Experiment gives Mn3AgN (Mn4N type, Pm-3m, 5 atoms per cell, 298 K) a unit cell volume of 64.92 Å³.
Experiments find that Cd3Se3O10 (P21, Z = 2, 293 K, diffraction) has a unit cell volume of 455.5 Å³.
Experiments find that CdH6C5N2O5 (Pnma, Z = 4, 293 K, diffraction) has a unit cell volume of 816.2 Å³.
Experiments find that Al2Si2H4O9 (Cc, 68 atoms per cell, diffraction) has a unit cell volume of 654.7 Å³.
Experiments find that K2SrP4O12 (I-4, Z = 2, diffraction) has a unit cell volume of 563.7 Å³.
Experiments find that Al7CoCu2 (tetragonal, P4/mnc, 40 atoms per cell) has a unit cell volume of 586.5 Å³.
Experiments find that Ca3(PO4)2 (γ (tuite), R-3m, hexagonal axes, 39 atoms per cell, polycrystal, natural mineral from meteorite, synchrotron X-ray diffraction) has a unit cell volume of 448.4 Å³.
Experiments find that MnFeCoSi (F-43m, 16 atoms per cell, polycrystal, 295 K, X-ray diffraction) has a unit cell volume of 181.1 Å³.
Experiment gives H6C2SN4 (C2/c, 104 atoms per cell, 295 K, diffraction) a unit cell volume of 1021 Å³.
Experiment gives H7C6NO2 (R-3, hexagonal axes, Z = 18, 90 K, diffraction) a unit cell volume of 2820 Å³.
Experiment gives Dy3NiGaS7 (P63, Z = 2, powder XRD) a unit cell volume of 477.4 Å³.
Experiment gives Co2CuO4 (alloy, Fd-3m, 56 atoms per cell, powder X-ray diffraction) a unit cell volume of 539 Å³.